DFT results

| compound | space group | case | functional | remark | result | lab value |
|---|---|---|---|---|---|---|
| NbIrZn | P-62m | - | PBEsol+DMFT | - | highest long-lived on-site d-electron moment in the paramagnetic (PM) phase 0.140 μB; largest equal-time local magnetic moment of any d shell 1.742 μB; quasiparticle mass enhancement factor m*/mb 1.072 | - |
| tetragonal TiNbVBi | I4/mmm | (100) biaxial strain, ε = -0.5% | DFT-r2SCAN | - | wavenumber of the lowest-lying optical phonon at the Brillouin zone centre (negative if imaginary) 74.61 1/cm | - |
| beta-Li₃PO₄ | - | substitutional F on the O site, lattice site 2a (0 0.82 0.83), growth environment most favourable for its incorporation | r2SCAN with HSE06 band edges | further charges may be stable | E_f(q = +1, EF = E_VBM) -2.47 eV; E_f(q = 0, EF = E_VBM) 2.63 eV; E_f(q = -1, EF = E_VBM) 7.68 eV | - |
| AgI3 | R-3m | - | PBEsol0 | - | atomic volume 38 Å3/atom | - |
| trigonal ordered Rb₁.₅K₀.₅RuO₄ | P3̄m1 | - | r2SCAN shifted to the HSE06 gap | - | no(589 nm) 1.89; refractive index nc at 589 nm 1.95 | - |
| La2Ni4GaSi | P-3m1 | - | DFT-r2SCAN | - | density of states at the Fermi level 0.72 per eV per atom | - |
| VBr3 | C2/c | - | r2SCAN+U+rVV10 | - | ΔE_hull 30 meV per atom; ρ 4.27 g/cm^3 | VBr3 (R-3): density 4.2 g/cm³ (293 K, pyknometry) |
| sulvanite-type Cu₃TaTe₄ | - | Ta self-interstitial | r2SCAN+rVV10 with HSE06 band edges | - | number of unpaired spins in charge state +3 0.00; number of unpaired spins in charge state +2 1; number of unpaired spins in charge state +1 2; number of unpaired spins in charge state 0 1; number of unpaired spins in charge state -1 0.00 | - |
| La5Ga2Bi | I4/mcm | - | DFT-r2SCAN | - | d(log moment)/d(log volume) 4.07; K 41.6 GPa | - |
| YCuF6 | R-3m | - | DFT-PBEsol | - | ρ 5.079 g/cm^3; a-axis length 6.750 Å; mean bond length between the Y site and its 12 nearest neighbours 2.505 Å | - |
| rhombohedral Mg₂YPd₄Al | R3̄m | (101̄0) surface, 3.9 Å thick | DFT-HSE06 | doubtful: it includes the strain energy of another functional's geometry | γ_surf 1.3 J/m^2 | - |
| tetragonal SiTe₂ | I4/mcm | at 1.5 gigapascals | DFT-HSE06 | - | average DOS within approximately ±0.2 eV of the Fermi level 0.201 states/eV per atom | - |
| cubic MgLu₂O₄ | Fd3̄m | - | DFT-HSE06 | - | computed lowest direct band-gap energy E_dir 5.434 eV | - |
| tetragonal Sr₂CaGaO | P4/mmm | - | r2SCAN+rVV10 | - | ⟨V_Bader⟩(Sr) 20.7 Å3; ⟨V_Bader⟩(Ca) 15.8 Å3; ⟨V_Bader⟩(Ga) 50.9 Å3; ⟨V_Bader⟩(O) 16.4 Å3 | - |
| cubic ScPdZn₂ | Fm3̄m | - | DFT-r2SCAN | - | Sc 3d PDOS at EF (states/eV/Sc atom) 0.87; Pd 4d PDOS at EF (states/eV/Pd atom) 0.15; Zn 3d PDOS at EF (states/eV/Zn atom) 0.008 | - |
| monoclinic BaNiNpO₆ | C2 | 600 K | r2SCAN+U | - | cutoff frequency for 50% of the phonon heat transport in 100 nm grains 53 1/cm; cutoff frequency for 90% of the phonon heat transport in 100 nm grains 292 1/cm | - |
| tetragonal ordered BeSe₀.₅S₀.₅ | I4̄2d | H in an interstitial position | DFT-HSE06 | - | charge-state transition level (+/−) referenced to the VBM 1.89 eV; charge-state transition level (+/−) under the CBM 1.80 eV | - |
| orthorhombic ZrNi₂Cu₃ | Cmmm | - | PET-OMat-S (machine-learned potential) | - | atomic volume 13 Å3/atom | - |
| NaCl-type TbN | - | - | r2SCANh | - | compression modulus 174 GPa | bulk modulus 176 GPa (high-pressure X-ray powder diffraction to 43 GPa) |
| tetragonal PbO₂ | I4/m | (110) surface | DFT-r2SCAN | - | E_vac − E_VBM 7.9 eV | - |
| tetragonal BaSm₂PdO₅ | P4/mbm | - | DFT-r2SCAN | - | root-mean-square displacement of Ba along one axis at 0 K 0.038 Å; root-mean-square displacement of Sm along one axis at 0 K 0.031 Å; root-mean-square displacement of Pd along one axis at 0 K 0.031 Å; root-mean-square displacement of O along one axis at 0 K 0.060 Å | - |
| tetragonal CaFeO₂ | P4̄2₁m | - | r2SCAN+U | - | mass-specific heat capacity at 300 K 0.655 J/g·K | - |
| SrAgTeCl | P4/nmm | - | DFT-r2SCAN | - | electron effective mass 0.25 mₑ | - |
| monoclinic LiScTaCoCu₂Al₃ | Pm | - | DFT-PBEsol | - | atomic volume 15 Å3/atom | - |